- Mg2In2O5 (space group No. 194): r²SCAN density ρ 5.103 g cm⁻³, average nearest-neighbor distance 2.018 angstrom, lattice parameter a 3.447 angstrom, cell length c 22.65 angstrom, avg. 1NN shell distance (In site) 2.160 angstrom
- Ag2GaAlO4 (space group No. 164), for T = 600 K: r²SCAN a-axis κph within one 100 nm crystallite 10 W m-1 K-1, lattice contribution to the thermal conductivity along b within one grain of size 100 nm 10 W m-1 K-1, intragranular κ_lat along the c axis (grain size 100 nm) 7.3 W m-1 K-1
- CsBe2MnCl8 (space group No. 2): r2SCAN+U+rVV10 magnetization 0.17 T
- C14H18Cl2N2O2 (space group No. 2): r2SCAN+rVV10 ⟨V_Bader⟩(C) 10.1 Å3, ⟨V_Bader⟩(H) 4.8 Å3, ⟨V_Bader⟩(O) 14.1 Å3, ⟨V_Bader⟩(N) 13.5 Å3, ⟨V_Bader⟩(Cl) 34.6 Å3
- SrSnV2O8 (space group C2/c): r²SCAN compression modulus 62 GPa
- MgAu6 (space group No. 123): r²SCAN calculated band-gap energy 0.0 eV
- Cs2GeF6 (space group No. 225), holes: r2SCAN with spin–orbit coupling (remark: The holes are so heavy that they may hop rather than move in bands, which the calculation assumes) (S²σ/τ)_max at room temperature 1.4 ×10¹⁰ W/(m K² s), (S²σ/τ)_max at T = 600 K 0.91 ×10¹⁰ W/(m K² s), (S²σ/τ)_max at T = 900 K 0.90 ×10¹⁰ W/(m K² s)
- AgAs2 (space group No. 14), conduction-band electrons: r2SCAN with spin–orbit coupling (remark: The undoped crystal's own electrons and holes change the coefficient by 10 μV/K or more up to 10¹⁸ per cm³ at 600 K and up to 10¹⁹ at 900 K, and the second set's often at heavier doping and lower temperature too. Those values hang on the gap, and on giving electrons and holes the same relaxation time. r2SCAN usually makes a gap too narrow. HSE06 gives these bands a gap of 0.95 eV) (S²σ/τ)_max at room temperature 20 ×10¹⁰ W/(m K² s), (S²σ/τ)_max at T = 600 K 52 ×10¹⁰ W/(m K² s), (S²σ/τ)_max at T = 900 K 79 ×10¹⁰ W/(m K² s)
- NdCrS3 (space group No. 62), for T = 600 K: r²SCAN κ-weighted median phonon group velocity for transport along the least conductive direction 2.1 km s⁻¹, median lifetime of the phonons responsible for heat conduction along the hardest heat-flow direction 6.9 ps
- La3CoAlS7 (space group No. 173): r²SCAN electric field gradient Vzz at La -10.4 ×10²¹ V/m², EFG asymmetry parameter η at the La site 0.99, magnitude of e²qQ/h at the La site 51.9 MHz, maximum lanthanum nuclear quadrupole resonance (NQR) frequency 9.95 MHz, electric field gradient Vzz at Co 10.8 ×10²¹ V/m², EFG asymmetry parameter η at the Co site 0.00
- β-LaSc3(BO3)4 (space group R32): r²SCAN rms thermal displacement of La atoms parallel to c at 298 K 0.092 angstrom, La RMS displacement ⊥ c at 298 K 0.096 angstrom, rms thermal displacement of Sc atoms parallel to c at 298 K 0.081 angstrom, Sc RMS displacement ⊥ c at 298 K 0.069 angstrom, rms thermal displacement of B atoms parallel to c at 298 K 0.090 angstrom, B RMS displacement ⊥ c at 298 K 0.074 angstrom
- Y2TeSe2 (space group Immm), at 600 K: r2SCAN+rVV10 κ-weighted median phonon group velocity for transport along the least conductive direction 1.6 km s⁻¹, median lifetime of the phonons responsible for heat conduction along the hardest heat-flow direction 7.9 ps
- Rb2VF6 (space group No. 71): r2SCAN+U net magnetic moment μ 0.1 Bohr magnetons per atom
- KHg2F6 (space group No. 12): r2SCAN+rVV10 reflectance at 450 nm 7 %, reflectance at 550 nm 13 %, reflectance at 633 nm 21 %, reflectance at 650 nm 24 %
- orpiment (As2S3) (space group P21/c): rVV10 lattice parameter a 4.231 angstrom, cell length b 9.594 angstrom, cell length c 12.442 angstrom, β 109.42 ° [expt.: a = 4.263, b = 9.606, c = 12.184 Å (monoclinic alpha (orpiment), 300 K, P21/c setting, synchrotron powder XRD, on the paper's own axes)]
- Rb6CuSi2O8 (space group No. 2): r2SCAN+U ⟨V_Bader⟩(Rb) 25.9 Å3, ⟨V_Bader⟩(Cu) 13.3 Å3, ⟨V_Bader⟩(Si) 2.9 Å3, ⟨V_Bader⟩(O) 18.1 Å3
- DyNbO4 (space group No. 88): r²SCAN density ρ 7.18 g cm⁻³, formation energy with respect to competing phases -115 meV per atom
- Lu2Hf2O7 (space group No. 12), holes: r2SCAN with spin–orbit coupling Seebeck coefficient α for a doping density of 1e+18/cm³ at room temperature 640 μV K⁻¹, Seebeck coefficient α for a doping density of 1e+19/cm³ at room temperature 443 μV K⁻¹, Seebeck coefficient α for a doping density of 1e+20/cm³ at room temperature 252 μV K⁻¹, Seebeck coefficient α for a doping density of 1e+21/cm³ at room temperature 110 μV K⁻¹
- ZnPo (space group No. 216): HSE06+D3 net magnetic moment μ 0.0 Bohr magnetons per atom
- Nb4GaGeC2 (space group No. 187): r²SCAN modulus of rigidity 99 GPa, Young's modulus 254 GPa
- Se2S (space group No. 1): r2SCAN+rVV10 C11 18.3 GPa, C12 7.1 GPa, C13 7.2 GPa, C22 24.3 GPa, C23 8.2 GPa, C33 18.8 GPa
- CoGa4 (space group R-3m): r²SCAN width of the photon-energy range with hyperbolic dispersion 0.00 eV, mean ε2 over 800–2500 nm (interband only, no Drude term) 27
- Be4TeO3 (space group P-43m): MACE-MPA-0 (machine-learned potential) max. Γ phonon freq. (computed cell) 619.8 cm-1
- M'-type LuTaO4: HSE06+BSE (remark: doubtful) binding energy Eb of the lowest-energy direct exciton 1.089 eV, photon energy of the first optically allowed exciton resonance 5.194 eV, refractive index n at 589 nm with electron-hole interaction 2.205
- (C8H14N2)Cl2 (space group No. 2): r2SCAN+rVV10 ratio of bulk modulus to shear modulus 2.28, speed of sound (longitudinal) 4.17 km s⁻¹, speed of sound (transverse waves) 2.19 km s⁻¹, average acoustic velocity 2.45 km s⁻¹, characteristic Debye temperature Θ 350 K, κL,min 1.1 W m-1 K-1
- NaGaSn2Br6 (space group R3): r2SCAN+rVV10 shifted to the HSE06 gap long-wavelength limit of the optical refractive index n∞ 2.17, optical permittivity ε_opt 4.71, index of refraction at 589 nm 2.32, birefringence in the long-wavelength limit 0.042, birefringence at 589 nm 0.057, Abbe coefficient 9.4
- CsNa2TaO4 (space group No. 121): HSE calculated smallest valence-to-conduction band separation at the same k-point 5.33 eV, calculated band gap in the presence of spin-orbit coupling 5.27 eV, calculated smallest direct gap including spin–orbit coupling (SOC) 5.27 eV
- Si (space group C2/m), +3.6% biaxial strain in the (010) plane: GFN1-xTB (tight binding) (remark: without LO-TO splitting) highest phonon wavenumber at q = 0 (without LO–TO splitting) 415 cm-1 [expt.: unstrained Si (Fd-3m): highest zone-centre phonon = 520 cm⁻¹ (Raman scattering)]
- Pt2Te (space group No. 194): r²SCAN (remark: metallic, and in good metals electrons carry most of the heat) κe (Wiedemann–Franz, 300 K) 48 W m-1 K-1, ratio of bulk modulus to shear modulus 3.49, speed of sound (longitudinal) 3.92 km s⁻¹, speed of sound (transverse waves) 1.78 km s⁻¹, average acoustic velocity 2.01 km s⁻¹, characteristic Debye temperature Θ 222 K, κL,min 0.57 W m-1 K-1
- Zn4SSe3 (space group P3m1), -1.5% biaxial strain in the (0001) plane, other dimensions held: GGA-PBEsol εs 9
- Zn2MnWN4 (space group No. 121): r²SCAN magnitude of e²qQ/h at the N site 0.723 MHz, maximum nitrogen nuclear quadrupole resonance (NQR) frequency 0.694 MHz
- HfTi2NbN4 (space group P2/m): r²SCAN formation energy per atom -1.7 eV per atom